DFT results

According to r2SCAN, RbAcCdTe3 in Cmcm has a formation enthalpy of -1.37 eV per atom.
At the vdW-DF3-opt2 level, LiDyS2 in R-3m (remark: 4f levels left out) shows a calculated Eg^dir of 2.82 eV.
At the G0W0 with spin-orbit coupling level, HgReO4 in P-1 shows a calculated Eg of 4.21 eV.
According to r2SCAN+rVV10, NH4Na2I3 in I-42m has a theoretical density of 3.23 g cm⁻³, an energy above the convex hull of competing phases of 43 meV/atom and a cohesive energy of 2.92 eV per atom.
According to GW (G0W0@PBE), Na2BrCl in P4/mmm has a calculated Eg of 7.34 eV.
At the r2SCAN+U level, CsZnFeF6 in Imma shows a largest altermagnetic band splitting of 0.36 eV, a mean altermagnetic band splitting of 0.050 eV and an E(lowest non-altermagnetic order) − E(lowest altermagnetic order) of 0.5 meV per magnetic atom.
At the HSE06 level, Ba2ThTiO6 in Fm-3m shows a calculated Eg^dir of 4.54 eV, a theoretical density of 7.03 g cm⁻³ and an energy above the convex hull of competing phases of 96 meV/atom.
At the PBE level, Ba3TiO5 in I4/mcm (at a pressure of 4 GPa) shows a calculated Eg of 2.68 eV.
According to PBEsol, GaScO3 in R32 has a lowest optical-branch frequency at the BZ center (negative for an imaginary mode) of 170.8 cm⁻¹.
At the r2SCAN level, AgInTe2 in P-3m1 shows a formation enthalpy of -0.22 eV per atom. In experiments on AgInTe2 (I-42d), the formation enthalpy is -115 kJ/mol (at 298 K, by electromotive force measurements).
According to PBEsol on HSE06 bands + spin-orbit coupling, AlSb in F-43m has a μn (directional avg., T = 300 K) of 343.7 cm² V⁻¹ s⁻¹, an average electron mobility in the strained plane at room temperature of 343.7 cm² V⁻¹ s⁻¹, an out-of-plane electron mobility at room temperature under in-plane strain of 343.7 cm² V⁻¹ s⁻¹, a μp at room temperature (isotropic average) of 460.9 cm² V⁻¹ s⁻¹, a mean μp within the strained plane at room temperature of 460.9 cm² V⁻¹ s⁻¹ and a μp normal to the strained plane at room temperature of 460.9 cm² V⁻¹ s⁻¹. As measured, it has an electron mobility of 200 cm²/(V s) (ZnS type) and a hole mobility of 400 cm²/(V s) (cubic).
According to r2SCAN, Sr4SnRu3O12 in P21/c has a maximum on-site magnetic moment of 1.13 μ_B, a magnetisation μ0M of 0.28 T, a magnitude of the spin polarization at the Fermi level of 100 % and an energy change from FM to the most stable non-FM ordering of 43 meV per magnetic atom.
At the r2SCAN level, YPaAl2C3 in P21/m shows a volume per atom of 14.4 Å^3/atom.
According to r2SCAN, CaLa2H4O2 in Imm2 has a theoretical density of 4.40 g cm⁻³ and a cohesive energy of 4.58 eV per atom.
According to PBEsol, In4AlAs5 in I-4m2 has a lowest optical-branch frequency at the BZ center (negative for an imaginary mode) of 35.44 cm⁻¹.
According to r2SCAN+rVV10, CuSnNbS5 in P21/m has a formation enthalpy of -0.71 eV per atom.
According to PBEsol, from the optical spectrum, Lu2YS4 in C2/m (wavelength: 633, thickness: 10) has an intraband plasma energy ħω_p of 3.53 eV.
According to PET-OMat-S+D3(BJ) (machine-learned potential), YScN2 in P-4m2 has a lowest optical-branch frequency at the BZ center (negative for an imaginary mode) of 198.3 cm⁻¹, an average κL at room temperature of 44.38 W m⁻¹ K⁻¹, a phonon thermal conductivity κph in the plane normal to c at room temperature of 49.61 W m⁻¹ K⁻¹, a lattice thermal conductivity in the c direction at room temperature of 33.90 W m⁻¹ K⁻¹ and a κl,avg (300 K, no isotope scattering) of 44.39 W m⁻¹ K⁻¹.
At the PBEsol level, BeCd3Te4 in P-43m shows a Voigt–Reuss–Hill shear modulus of 17.79 GPa, a VRH Young's modulus of 47.22 GPa, a highest zone-center phonon frequency of the computed cell of 406.4 cm⁻¹, an energy relative to the composition-weighted average of CdTe and BeTe in their F-43m forms of 28.76 meV/atom, a Poisson's ratio (Hill) of 0.327 and a longitudinal wave velocity of the polycrystalline aggregate of 3.460 km s⁻¹.
According to r2SCAN, NdCuS2 in P21/c has a bulk modulus B0 of 81 GPa.
At the r2SCAN+rVV10 level, Y2GaS2 in P4/nmm shows a width of the photon-energy range with indefinite permittivity of 0.98 eV, a CIELAB chroma of 22, a L* value of 69, a red–green coordinate a* of 16, a b* component in CIE L*a*b* color space of 16 and a plasma energy (minimum over polarisation directions) of 1.57 eV.
At the PBE level, YTe in P63/mmc shows a theoretical density of 6.11 g cm⁻³, an energy above the convex hull of competing phases of -102 meV/atom, a cohesive energy of 4.66 eV per atom and a density of states at the Fermi level of 0.42 per eV per atom.
According to LDA, zinc-blende GaAs (under uniaxial strain of +2.4% in the [110] direction) has a volume per atom of 22.5 Å^3/atom. In experiments on unstrained GaAs (F-43m), the volume is 22.59 Å³/atom (diffraction).
According to r2SCAN, a (110) slab of sellaite (MgF2) has a VBM depth below vacuum of 9.29 eV.